Calculated properties

Cr8Ru (R-3)
functional: DFT (r2SCAN)
E_f: 0.04 eV atom⁻¹

calcium titanium oxide (Pna21, #33)
functional: DFT (r2SCAN)
E_f: -3.45 eV atom⁻¹
expt.: CaTiO3 (Pnma): formation enthalpy = -1661 kJ/mol, or -3.442 eV/atom (298 K, Kubaschewski's thermochemical tables)

Sr2Pt2ZnAl (Ibam, #72)
functional: DFT (r2SCAN)
E_f: -0.85 eV atom⁻¹

Sr2CuAu4Si3 (P-4m2, #115)
functional: DFT (r2SCAN)
E_f: -0.50 eV atom⁻¹

filled skutterudite CaRu4P12
functional: DFT (r2SCAN)
E_f: -0.67 eV atom⁻¹

CsPbTeF (P-6m2, #187)
functional: DFT (r2SCAN)
E_f: -1.59 eV atom⁻¹

La6BiSe3S2 (C2/m, #12)
functional: r²SCAN+rVV10
E_f: -2.13 eV atom⁻¹

Ta4AlC3 (P63/mmc, #194)
functional: DFT-PBEsol
E_f: -0.65 eV atom⁻¹

Nb5Al (Cmmm, #65)
functional: DFT (r2SCAN)
E_f: -0.13 eV atom⁻¹

Ta2Pt9In (P4/mmm, #123)
functional: DFT (r2SCAN)
E_f: -0.64 eV atom⁻¹

K4Sn4As2BiSb (I4mm, #107)
functional: hybrid DFT (HSE06)
E_f: -0.21 eV atom⁻¹

Hf2VSi2 (P4/mbm, #127)
functional: DFT-PBEsol
E_f: -0.78 eV atom⁻¹

ZnScGaO4 (P2/m)
functional: DFT (r2SCAN)
E_f: -2.59 eV atom⁻¹

Si63C (P-43m, #215), treated as non-magnetic
functional: DFT (r2SCAN)
E_f: 0.02 eV atom⁻¹

TlPbCuAs2S5 (P-1, #2)
functional: hybrid DFT (HSE06)
E_f: -0.33 eV atom⁻¹

Tl3Ca2US6 (C2/m)
functional: r²SCAN+rVV10
E_f: -1.50 eV atom⁻¹